Calculated properties

Formula & Symmetry & System & measured & Method & Remark & Result \\
\hline
cubic Y2O3 & Ia-3 & temperature: 300, grain: 20 & thermal conductivity 14 W/(m K) (cubic, polycrystal, 300 K) & Boltzmann equation in PET-MAD, on a structure that the potential relaxed and DFT didn't & - & orientationally averaged κph at room temperature from the BTE with MLIP force constants 12.30 W m-1 K-1; κph at room temperature along the most thermally conductive direction, from the BTE using a machine learning potential (MLP) 12.30 W m-1 K-1; smallest eigenvalue of κ_lat (ML potential, phonon BTE, T = 300 K) 12.3 W m-1 K-1; κL,max/κL,min at room temperature (MLIP, BTE) 1.00; average isotopically pure lattice thermal conductivity at room temperature (BTE, machine-learning potential) 12.30 W m-1 K-1; average phonon broadening relative to mode frequency at room temperature from the BTE with a machine-learning force field 1.4 % \\
rhombohedral PdMgF6 & R-3 & - & volume 12.06 Å³/atom (diffraction) & LDA & - & mean atomic volume 11.2 Å³ per atom \\
alpha-Ti & P63/mmc & -0.8% biaxial strain in the (0001) plane & unstrained Ti (P63/mmc): volume 17.66 Å³/atom (diffraction) & GFN1-xTB (tight binding) & - & mean atomic volume 18.1 Å³ per atom \\
LaFeIrO6 & P312 & - & - & r²SCAN+U & - & heat of formation -1.93 eV atom⁻¹ \\
NaCl-type GaN & - & - & GaN (P63mc): volume 11.52 Å³/atom (diffraction) & r²SCANh & - & mean atomic volume 9.3 Å³ per atom \\
cubic LiMgPd2 & Fm-3m & - & - & PBE & - & ρ_calc 6.82 g cm⁻³; E_hull (compound itself excluded from the hull) -32 meV per atom; cohesive energy of the solid 3.25 eV atom⁻¹; N(EF) 0.20 per eV per atom \\
orthorhombic K2PdSb2 & Cmcm & - & - & r²SCAN+rVV10 & - & magnetization M 0.00 Bohr magnetons per atom \\
KSrMo2O6 & F-43m & - & - & r²SCAN+U & - & max. atomic moment 1.42 Bohr magnetons; magnetic polarization J 0.00 T; E(lowest non-FM order) − E(FM) -167 meV per magnetic atom \\
rhombohedral NaErO2 & R-3m & - & - & r2SCAN & 4f moments left out & magnetization M 0.00 Bohr magnetons per atom \\
hexagonal Cs2Zn3SnSb4 & P-6m2 & - & - & r2SCAN & - & magnetization M 0.00 Bohr magnetons per atom \\
B1 ScSb & - & +1% biaxial strain in the (110) plane & - & MACE-MPA-0 (machine-learned potential) & - & lowest q = 0 optical phonon frequency ν_opt (minus sign if imaginary) 182.7 cm^-1 \\
Hf6CoBi2 & P-62m & - & - & r2SCAN & - & ρ_calc 13.45 g cm⁻³; E_hull (compound itself excluded from the hull) -19 meV per atom; cohesive energy of the solid 5.54 eV atom⁻¹; N(EF) 0.55 per eV per atom \\
Li2B3C3 & P63/mcm & - & - & PBE & - & heat of formation -0.19 eV atom⁻¹ \\
CsBaNb2S6 & Cm & - & - & PBEsol & - & magnetization M 0.00 Bohr magnetons per atom \\
cubic LiMgPtAs & F-43m & no spin & - & r2SCAN & - & ρ_calc 8.05 g cm⁻³; cohesive energy of the solid 3.48 eV atom⁻¹; N(EF) 0.30 per eV per atom \\
hexagonal V3B2P2 & P63/mmc & no spin & - & r2SCAN & - & ρ_calc 5.22 g cm⁻³; cohesive energy of the solid 5.60 eV atom⁻¹; N(EF) 0.34 per eV per atom \\
AlSbO4 & I41md & - & - & r2SCAN & - & B0 222 GPa \\
monoclinic CsCaTaO4 & P21/m & - & - & r2SCAN & - & theoretical bandgap 2.50 eV \\
rhombohedral CuCrF6 & R-3 & - & - & r2SCAN & - & magnetization M 0.12 Bohr magnetons per atom \\
rhombohedral AgNiNb2Se6 & R3m & neutral Se vacancy defect, Se-rich & - & r²SCAN+rVV10 & - & formation energy 1.20 eV \\
tetragonal HfSnN2 & P4/nmm & - & - & r2SCAN & - & effective mass of electrons 0.19 m_0 \\
rhombohedral Ca4O3 & R-3m & - & - & r²SCAN+rVV10 & - & mean atomic volume 16.7 Å³ per atom \\
cubic Cs2NaCeBr6 & Fm-3m & - & - & r²SCAN+rVV10 & the magnetic order is undecided & max. atomic moment 1.00 Bohr magnetons; magnetic polarization J 0.03 T; E(lowest non-FM order) − E(FM) 0.0 meV per magnetic atom \\
AlSb & F-43m & - & smallest direct gap 2.21 eV (298 K) & PBEsol+D3 & - & theoretical direct band gap 1.615 eV \\